Computed values

[HSE06+SOC] In2ZnCu2S5 (Cm, monoclinic): undoped Seebeck coefficient (best conducting, 600 K) = -192 μV/K, undoped Seebeck coefficient (best conducting, 900 K) = -152 μV/K, undoped Seebeck coefficient (second, 600 K) = -773 μV/K, undoped Seebeck coefficient (second, 900 K) = -528 μV/K, undoped Seebeck coefficient (third, 600 K) = -1039 μV/K, undoped Seebeck coefficient (third, 900 K) = -700 μV/K
[r²SCAN] Zn2Pd8S (Immm, orthorhombic): formation energy = -0.31 eV per atom
[r²SCAN] BiCuS (P1, triclinic): density of states within about 0.2 eV of the Fermi level = 0.129 states/eV per atom
[r²SCAN] Ru2ScGe2 (I4/mmm, tetragonal): net magnetic moment = 0.00 μB per atom
[r²SCAN+rVV10] Fm-3m CaSe (100) on a Pm-3m BaSnO3 (100) substrate, fit 2: work of separation = 0.841 J/m², shortest distance across = 2.39 Å, interface dipole = -0.441 eV
[r²SCAN+U+rVV10] MnLiRbI4 (I-4, tetragonal): mean electron effective mass = 2.50 electron masses
[r²SCAN] InHf2P (R-3m, rhombohedral): permittivity at 633 nm (ε1) = 1.7, permittivity at 633 nm (ε2) = 21
[r²SCAN+rVV10] vertical SnSe/MoS2 heterostructure of monolayers: binding energy = 20.9 meV/Å², spacing = 3.28 Å, interface dipole = -0.179 eV
[MACE-MPA-0 (machine-learned potential)] SnGe2SiO8 (Cmmm, orthorhombic), ε_[010] = +0.8%, uniaxial: energy relative to the unstrained cell = 0.722 meV/atom, uniaxial stress, positive in tension = 2.920 GPa
[r²SCAN+U] Mn3La2Sb3O14 (C2/m, monoclinic): effective density of valence states at 300 K = 6.1e+19 per cm³, distance to the next valence band of its spin = 0.52 eV, distance to the valence top of the other spin = 0.51 eV
[r²SCAN] BaRh5As3 (Cmcm): volume = 17.8 Å³ per atom
[r²SCAN+rVV10] C2/m Pt3Si(10-1) on Cc Cu2GeSe3(010): shortest distance across = 2.30 Å, interface dipole = 0.347 eV
[r²SCAN+rVV10 with HSE06 band edges] Al2K3As3 (P2_1/m, monoclinic), substitutional Pr on the K site (PrK), 2e site (0.03, 0.25, 0.15) (remark: further charges may be stable): zero phonon line (hole capture at charge +1) = 1.21 eV, relaxation energy (hole capture at charge +1) = 0.22 eV, mean phonon energy (hole capture at charge +1) = 28 meV, lower bound on the Huang Rhys factor (hole capture at charge +1) = 7.8, classical barrier to nonradiative capture (hole capture at charge +1) = 1.10 eV, emission peak if radiative (hole capture at charge +1) = 0.99 eV
[r²SCAN] Cs2Li4Br5Cl (I-42m), at 1.5 GPa: lowest optical phonon at the zone centre (negative if imaginary) = 55.66 cm⁻¹
[r²SCAN+rVV10] Bi2Sn (C2/m, monoclinic): interband ε2 (3 eV) = 1.3, interband ε2 (5 eV) = 0.55
[r²SCAN] PdMgSr (P4/nmm, tetragonal): states at the Fermi level = 0.36 per eV per atom
[r²SCAN] IrZr (Pm-3m, cubic), 193Ir Mössbauer parameters: isomer shift against Ir metal (Ir) = 1.56 mm/s, quadrupole splitting (Ir) = 0.00 mm/s
[r²SCAN] CoTbSi (P4/nmm, tetragonal): states at the Fermi level = 0.41 per eV per atom
[GGA-PBEsol] Al3InP3As (Pm, monoclinic): volume = 22.2 Å³ per atom
[r²SCAN] RhTlSe2 (R-3m, rhombohedral): density = 8.46 g/cm³, energy above competing phases = 36 meV/atom, cohesive energy = 3.61 eV/atom, states at Fermi level = 0.29 per eV per atom
[r²SCAN] LiMgN2H18B3 (P6_3/m, hexagonal): highest phonon frequency = 3521 cm-1, highest longitudinal phonon frequency at gamma = 3521 cm-1, mean phonon frequency = 1167 cm-1, Debye temperature of the mean phonon frequency = 2238 K, widest phonon gap = 912 cm-1, zero point energy = 217.0 meV/atom
[r²SCAN+rVV10] Am2LiBr6 (C2/m, monoclinic): calculated band gap with spin-orbit coupling = 0.00 eV
[r²SCAN+U+rVV10] Mn2Rb3Br4Cl3 (Immm, orthorhombic): calculated band gap = 4.30 eV
[HSE] Ga4CdSb4Se (R3m, rhombohedral): calculated band gap = 0.57 eV
[PBE0] AlLaSe2 (P2_1, monoclinic): lowest optical phonon at the zone centre (negative if imaginary) = 78.50 cm⁻¹
[r²SCAN] famatinite-type Cu3AsSe4: highest mode slope = 5.0 cm-1/GPa, highest mode Gruneisen parameter = 1.52, least Gruneisen parameter of modes from 50 cm-1 = -1.8, bulk modulus = 69 GPa
[r²SCAN] Zn2Ni5Mn (I4/mmm, tetragonal): electrons per atom (filled shells, Mn 3d) = 5.7, band centre from the Fermi level (filled shells, Mn 3d) = -2.62 eV, electrons per atom (filled shells, Ni 3d) = 8.9, band centre from the Fermi level (filled shells, Ni 3d) = -1.91 eV, electrons per atom (filled shells, Zn 3d) = 10, band centre from the Fermi level (filled shells, Zn 3d) = -7.44 eV
[HSE06+SOC] MgC2 (P4_2/mnm, tetragonal), electron transport: highest power factor over relaxation time (300 K) = 3.5 ×10¹⁰ W/(m K² s), highest power factor over relaxation time (600 K) = 9.6 ×10¹⁰ W/(m K² s), highest power factor over relaxation time (900 K) = 17 ×10¹⁰ W/(m K² s)
[GW (G₀W₀@PBE)] α-CdP2, ε_[010] = -0.5%, uniaxial: calculated smallest direct gap = 2.343 eV [experiment: unstrained CdP2 (P43212): band gap 2.02 eV (single crystal, 293 K)]
[r²SCAN] Ir3Bi3O11 (Pn-3, cubic): volume = 12.2 Å³ per atom
[SevenNet-l3i5 (machine-learned potential)] SnGa3Pd2Sc6 (I4mm, tetragonal): formation energy = -0.71 eV per atom
[r²SCAN+rVV10] Pcca BiGaO3 (001) on an I-43d Bi4Ge3O12 (100) substrate: work of separation = 1.13 J/m², shortest distance across = 1.79 Å, interface dipole = -0.48 eV